DFT results

ordered W0.5Mo0.5Pt (Pmm2, no. 25) was studied in PET-OMAD-S (machine-learned potential), where its average volume per atom equals 15 Å³/atom.
Measurements on unstrained PbO (P4/nmm) find a volume of 19.64 Å³/atom (2 K, diffraction). Within rVV10, PbO (Pnma) (-1% biaxial strain in the (100) plane) is found to have an average volume per atom of 19 Å³/atom.
AlOsMoLi (F-43m, no. 216) (ε_biax = -2.4% in the (001) plane) was studied in r2SCAN meta-GGA, where its average volume per atom equals 13 Å³/atom.
AuMg2N (R-3m, no. 166) was studied in PET-OMat-S (machine-learned potential), where its average volume per atom equals 15 Å³/atom.
Within DFT (PBEsol), Mn4Fe8NiPt (C2) (remark: doubtful) is found to have an average volume per atom of 11 Å³/atom.
Within r2SCAN meta-GGA, a random solid solution of AgAlSSe (I-42d, no. 122) is found to have an average volume per atom of 23 Å³/atom.
Cr2CaAs2 (P-3m1, no. 164) was studied in PET-OMat-S (machine-learned potential) (remark: not the ground state), where its average volume per atom equals 22 Å³/atom.
ordered ZnTe0.8S0.2 (Imm2, no. 44) was studied in r2SCAN+rVV10, where its average volume per atom equals 26 Å³/atom.
In2La6C (Fm-3m, no. 225) (at p = 1.5 GPa) was studied in r2SCAN meta-GGA, where its average volume per atom equals 30 Å³/atom.
TiBaGeO5 (C2/c, no. 15) was studied in r2SCAN meta-GGA, where its average volume per atom equals 14 Å³/atom.
Within r2SCAN meta-GGA, ZnAuAg (P63/mmc, no. 194) is found to have an average volume per atom of 16 Å³/atom.
Experimentally, TlSrVO4 (P212121) has a volume of 15.83 Å³/atom (diffraction). Within r2SCAN meta-GGA, TlSrVO4 (P212121) is found to have an average volume per atom of 16 Å³/atom.